Simulation summary

Measurements on IRb (Fm-3m) find a highest zone-centre phonon of 76 cm⁻¹ (film, far-infrared transmission). At the PET-OMat, harmonic, on a structure that the potential relaxed and DFT didn't level, rocksalt IRb [Fm-3m] (remark: without LO-TO splitting) shows a highest phonon wavenumber at q = 0 (without LO–TO splitting) of 64 cm-1. At the r²SCAN level, CoPt₂ [Cmcm] shows a C44 of 131 GPa, a C55 of 114 GPa and a C66 of 111 GPa. According to r²SCAN, GaMg₃Pd₂ [Fd-3m] has a DOS at the Fermi level of 0.40 per eV per atom. According to r²SCAN with HSE06 band edges, the Mo_As defect in AgAsO₅Sn [C2/c] (remark: further charges may be stable) has a no-phonon line energy for hole trapping by the defect in charge state 0 of 2.00 eV, a Franck-Condon shift d_FC for capture of a hole by a center of charge 0 of 0.69 eV, an average phonon energy ⟨ħω⟩ for hole trapping at a defect of charge 0 of 82 meV, a lower-bound Huang-Rhys factor for capture of a hole by the defect with charge 0 of 8.4, a classical nonradiative hole-trapping barrier (defect charge 0 before capture) of 0.63 eV and a PL band maximum ħω_max for radiative capture of a VBM hole in charge state 0 of 1.32 eV. At the GGA-PBEsol level, AsLiMgPt [F-43m] (on the lattice of LiMgPtSb) shows a minimum optical phonon frequency ω_min at the Γ point (imaginary modes negative) of -50.74 cm-1. According to r²SCAN, Ca₅N₅V [Pbcm] (at 300 K) has a 50% thermal conductivity accumulation frequency at 100 nm grain size of 86 cm-1 and a 90% thermal conductivity accumulation frequency at 100 nm grain size of 244 cm-1. At the r²SCAN+rVV10 shifted to the HSE06 gap level, NaTmBr4 [P2/m] shows a refractive index n (λ → ∞) of 1.82, an ion-clamped dielectric constant of 3.30, a refractive index n (λ = 589 nm) of 1.85, a long-wavelength Δn of 0.052, a Δn at 589 nm of 0.058 and an Abbe coefficient of 31. At the r²SCAN+rVV10 level, non-crystalline Si₀.₇₇Ca₀.₂₃O₀.₆₇N₀.₇₃ (remark: a learned potential made the glass) shows an optical dielectric constant of 3.27 and a relative permittivity ε_r (static) of 8.96.